Simulation summary

formula; space group; functional; result; expt.
WC-type molybdenum phosphide; -; DFT (r2SCAN); "electron phonon coupling lambda 0.28; three lowest branches share of lambda 68 %; superconducting temperature 0.00 K; superconducting temperature anisotropic 0.00 K; Sommerfeld coefficient with phonon enhancement 2.2 mJ/(K² mol of formula units); states of both spins at Fermi level 0.37 per eV per atom"; Sommerfeld coefficient 2.38 mJ/(mol K²) (from the heat capacity, on a single crystal)
VTiCN; R-3m; PBEsol+DMFT; electronic heat capacity coefficient γ 5.972 mJ/(mol K²); -
MnIr2; Pnma; DFT (r2SCAN); "energy above hull 79 meV/atom; cohesive energy 6.07 eV/atom; states at Fermi level 0.72 per eV per atom; unenhanced Sommerfeld coefficient 5.07 mJ/(mol K²); density 17.58 g/cm³; formation energy with spin-orbit coupling -0.252 eV/atom"; -
YFeF₅; C2/c; r2SCAN+U; "vibrational entropy (50 K) 16.8 J/(mol K); vibrational entropy (100 K) 56.7 J/(mol K); vibrational entropy (200 K) 131.6 J/(mol K); vibrational entropy (298 K) 188.3 J/(mol K); vibrational entropy (600 K) 301.0 J/(mol K); vibrational entropy (1000 K) 387.8 J/(mol K)"; -
Y2MnCrO6; P21/c; r2SCAN+U; "vibrational entropy (50 K) 7 J/(mol K); vibrational entropy (100 K) 35 J/(mol K); vibrational entropy (200 K) 110 J/(mol K); vibrational entropy (298 K) 179 J/(mol K); vibrational entropy (600 K) 330 J/(mol K); vibrational entropy (1000 K) 452 J/(mol K)"; -
Pd12CuAu3; P4/mmm; DFT (r2SCAN); "energy above hull 1 meV/atom; cohesive energy 4.02 eV/atom; states at Fermi level 1.07 per eV per atom; unenhanced Sommerfeld coefficient 40.2 mJ/(mol K²); density 13.18 g/cm³; formation energy with spin-orbit coupling -0.062 eV/atom"; -
Gd₂ReO₅; P4/n; DFT (r2SCAN); "vibrational entropy (50 K) 15.2 J/(mol K); vibrational entropy (100 K) 51.2 J/(mol K); vibrational entropy (200 K) 121.6 J/(mol K); vibrational entropy (298 K) 180.0 J/(mol K); vibrational entropy (600 K) 302.4 J/(mol K); vibrational entropy (1000 K) 400.8 J/(mol K)"; -
Rb2AgCu2Cl6; C2/m; r2SCAN+U+rVV10; "energy above hull 40 meV/atom; states at Fermi level 0.21 per eV per atom; unenhanced Sommerfeld coefficient 5.5 mJ/(mol K²); density 3.63 g/cm³"; -
Ba₃Cu₂RuO₉; C2/m; r2SCAN+U; "energy above hull 77 meV/atom; states at Fermi level 0.38 per eV per atom; unenhanced Sommerfeld coefficient 13.5 mJ/(mol K²); density 6.64 g/cm³"; -
LaFeP; P4/nmm; r2SCAN+rVV10; "energy above hull 318 meV/atom; cohesive energy 5.13 eV/atom; states at Fermi level 0.23 per eV per atom; unenhanced Sommerfeld coefficient 1.65 mJ/(mol K²); density 6.12 g/cm³"; -
Ac₂RhCl; R-3m; r2SCAN+rVV10; "energy above hull 0.0 meV/atom; cohesive energy 5.14 eV/atom; states at Fermi level 0.19 per eV per atom; unenhanced Sommerfeld coefficient 1.84 mJ/(mol K²); density 7.87 g/cm³; formation energy with spin-orbit coupling -1.426 eV/atom"; -
RbGaPH; P3m1; DFT (r2SCAN); "vibrational entropy (50 K) 18.4 J/(mol K); vibrational entropy (100 K) 45.6 J/(mol K); vibrational entropy (200 K) 85.6 J/(mol K); vibrational entropy (298 K) 114.4 J/(mol K); vibrational entropy (600 K) 172.0 J/(mol K); vibrational entropy (1000 K) 219.2 J/(mol K)"; -
NbRh₅In₄; P4/mmm; DFT (r2SCAN); "energy above hull 39 meV/atom; cohesive energy 4.81 eV/atom; states at Fermi level 0.55 per eV per atom; unenhanced Sommerfeld coefficient 12.9 mJ/(mol K²); density 10.84 g/cm³"; -
TiNb₂Mo; Fm-3m; PBEsol+DMFT; electronic heat capacity coefficient γ 16.964 mJ/(mol K²); -
Pa₂CHTe₂; Ibam; DFT (r2SCAN); "energy above hull 13 meV/atom; cohesive energy 5.40 eV/atom; states at Fermi level 0.49 per eV per atom; unenhanced Sommerfeld coefficient 6.96 mJ/(mol K²); density 9.71 g/cm³; formation energy with spin-orbit coupling -0.872 eV/atom"; -
ZnNi₃O₇; R-3; r2SCAN+U; "vibrational entropy (50 K) 7 J/(mol K); vibrational entropy (100 K) 29 J/(mol K); vibrational entropy (200 K) 89 J/(mol K); vibrational entropy (298 K) 152 J/(mol K); vibrational entropy (600 K) 306 J/(mol K); vibrational entropy (1000 K) 437 J/(mol K)"; -